MnSiO3 (space group R-3) by DFT (PBEsol) (remark: without LO-TO splitting) → highest optical phonon frequency at Γ 761 cm-1
Cs4PbSn3Cl12 (cesium lead tin chloride) (space group Im-3m) by HSE06 hybrid DFT → computed electronic band gap Eg with SOC included 0.83 eV
Cu2HgSnTe3Se (space group Cm), 300 K by r²SCAN+rVV10 → lattice thermal conductivity κL 2.0 W/mK, κL (isotopically pure) 2.0 W/mK, lattice thermal conductivity at a grain size of 100 nm 1.2 W/mK, phonon thermal diffusivity 1.4 mm²/s, CV/V 1.42 MJ/(m³ K), specific-heat-weighted anharmonic phonon linewidth in percent of frequency 3.1
GaIn4As3N2 (space group Imm2) by HSE06 hybrid DFT → computed VBM–CBM gap 0.00 eV
YScIn2N4 (space group C2/m) by MS1 (remark: doubtful: it includes the strain energy of another functional's geometry) → formation energy per atom -0.78 eV per atom
Ag2MgTiSe4 (silver magnesium titanium selenide) (space group I-4), p-type conduction by r²SCAN+SOC (remark: The undoped crystal's own electrons and holes change the coefficient by 10 μV/K or more up to 10¹⁸ per cm³ at 900 K, and the second set's often at heavier doping and lower temperature too. Those values hang on the gap, and on giving electrons and holes the same relaxation time. r2SCAN usually makes a gap too narrow. HSE06 gives these bands a gap of 2.02 eV) → thermopower S with 1e+18 carriers/cm³ at 600 K 715 μV/K, thermopower S with 1e+19 carriers/cm³ at 600 K 517 μV/K, thermopower S with 1e+20 carriers/cm³ at 600 K 322 μV/K, thermopower S with 1e+21 carriers/cm³ at 600 K 144 μV/K
Ti3TaC2As2 (space group P3m1) by r2SCAN meta-GGA → mean Ti Bader volume 9.0 Å³, mean Ta Bader volume 12.4 Å³, mean C Bader volume 13.4 Å³, mean As Bader volume 20.9 Å³
cubic BP, -1% (110) biaxial strain by HSE06 hybrid DFT → computed VBM–CBM gap 1.91 eV; vs experiment: unstrained BP (F-43m): band gap = 2.0 eV (300 K)
LaCuSe2 (lanthanum copper selenide) (space group P21/c), As incorporated on the Se sublattice, Wyckoff site 4e at 0.41, 0.11, 0.72, growth conditions giving the lowest defect formation energy by r²SCAN with HSE06 band edges (remark: further charges may be stable) → defect formation enthalpy with the Fermi energy at midgap 0.75 eV
YB4 (space group P4/mbm) by r2SCAN meta-GGA → elastic constant C11 464 GPa, elastic constant C12 75.7 GPa, elastic constant C13 29.9 GPa, elastic constant C33 455 GPa, elastic constant C44 110 GPa, elastic constant C66 138 GPa
HfGeSi2O8 (space group Immm) by DFT (PBEsol) → bulk modulus B 254 GPa
glassy (TiO2)0.71(Ta2O5)0.29 by r²SCAN+rVV10 (remark: a learned potential made the glass) → dielectric constant (electronic part) 4.96, static permittivity εs 24.4